tetragonal Sc<sub>5</sub>As<sub>4</sub>Se (I4/m) / DFT (r2SCAN) / bulk modulus B<sub>0</sub>: 92 GPa
2H-MoSe<sub>2</sub> / DFT (PBEsol) / bulk modulus B<sub>0</sub>: 40 GPa [experiment: bulk modulus = 45.7 GPa (2H, high-pressure X-ray diffraction)]
triclinic Li<sub>2</sub>AgMnCl<sub>6</sub> (P1) / PET-OMat-S (machine-learned potential) / bulk modulus B<sub>0</sub>: 19 GPa
tetragonal Rb<sub>2</sub>TiH<sub>5</sub> (P4/mmm) / SevenNet-l3i5 (machine-learned potential) / bulk modulus B<sub>0</sub>: 14 GPa
orthorhombic GeAsS (Pnna) / r²SCAN+rVV10 / bulk modulus B<sub>0</sub>: 29 GPa
rhombohedral Al<sub>6</sub>C<sub>3</sub>N<sub>2</sub> (R-3m) / r²SCAN+rVV10 / bulk modulus B<sub>0</sub>: 189 GPa
monoclinic Mo<sub>2</sub>O<sub>5</sub> (C2/c) / r²SCAN+U / bulk modulus B<sub>0</sub>: 57 GPa
monoclinic ScZr<sub>4</sub>N<sub>4</sub> (C2/m) / DFT (r2SCAN) / bulk modulus B<sub>0</sub>: 207 GPa
Ba3Nb2TiO9 (P-3m1) / DFT (r2SCAN) / bulk modulus B<sub>0</sub>: 180 GPa
orthorhombic ScRhPdCu (Pmmm) / DFT (r2SCAN) / bulk modulus B<sub>0</sub>: 162 GPa
tetragonal Pd<sub>5</sub>Au<sub>2</sub>Bi (I4/mmm) / DFT (r2SCAN) / bulk modulus B<sub>0</sub>: 155 GPa
Rb2KAs2Cl9 (P321) / r²SCAN+rVV10 / bulk modulus B<sub>0</sub>: 18 GPa
Sr16AgAu28 (P2/m) / r²SCAN+rVV10 / bulk modulus B<sub>0</sub>: 58 GPa
orthorhombic IrPdZn<sub>6</sub> (Pmm2) / DFT (r2SCAN) / bulk modulus B<sub>0</sub>: 141 GPa
Tl3PS3 (R3m) / PET-OMat-S (machine-learned potential) / bulk modulus B<sub>0</sub>: 14 GPa
cubic antiperovskite Ca<sub>3</sub>BiN / DFT (r2SCAN) / bulk modulus B<sub>0</sub>: 59 GPa
orthorhombic Mg<sub>5</sub>Rh<sub>6</sub>As (Immm) / DFT (r2SCAN) / bulk modulus B<sub>0</sub>: 140 GPa
hexagonal Ca<sub>3</sub>RhIn<sub>3</sub>Sn<sub>2</sub> (P-62m) / DFT (r2SCAN) / bulk modulus B<sub>0</sub>: 57 GPa
Rh3Au (Pm-3m) / DFT (r2SCAN) / bulk modulus B<sub>0</sub>: 241 GPa
tetragonal CsRbNa<sub>2</sub>S<sub>2</sub> (P4mm) / PET-MAD-S 1.6 (machine-learned potential) / bulk modulus B<sub>0</sub>: 23 GPa
ZrPt (Cmcm) / DFT (r2SCAN) / bulk modulus B<sub>0</sub>: 178 GPa
rhombohedral CsInO<sub>2</sub> (R-3m) / PBEsol+D3 / bulk modulus B<sub>0</sub>: 96 GPa
hexagonal NaAl<sub>11</sub>O<sub>17</sub> (P6<sub>3</sub>/mmc) / LAK / bulk modulus B<sub>0</sub>: 166 GPa [experiment: bulk modulus = 150 GPa (beta alumina, ceramic, nominal composition)]
Li2CdSn (F-43m) / DFT (r2SCAN) / bulk modulus B<sub>0</sub>: 44 GPa